First-principles data

Mn23B2C4 (#44) by r2SCAN -> Bader volume averaged over Mn sites 11.0 Å^3, Bader volume averaged over B sites 9.6 Å^3, Bader volume averaged over C sites 9.8 Å^3
PtCu2 (#12) by r2SCAN -> interband contribution to ε2 at 0.5 eV 55, interband contribution to ε2 at 0.75 eV 33, interband contribution to ε2 at 1 eV 28, interband contribution to ε2 at 1.25 eV 26, interband contribution to ε2 at 1.5 eV 25, interband contribution to ε2 at 2 eV 21
Ce(H2PO2)3·H2O (#2) by r2SCAN+rVV10 -> cell volume per atom 11.2 A^3/atom; vs lab value: volume 11.68 Å³/atom (diffraction)
ZnHgS2 (#156), pressurized to 2 GPa by LDA -> mh* (harmonic average over directions) 0.164 m_e
BaMg5Ag2 (#71) by r2SCAN -> L* (CIELAB colour) 89, CIE a* 0.00, b* 3, chroma (C*ab) 3
PdUSe3 (#62) by r2SCAN -> μ_U 2.02 μB
NaCoMnO4 (#59) by HSE06 -> calculated minimum direct band gap 3.45 eV
MnZrF6·5H2O (#5) by HSE06 -> electronic dielectric constant 2.20, RI 1.48, birefringence Δn 0.027, optical reflectivity at photon energies below Eg 0.038, αe 14.4 Å³ per formula unit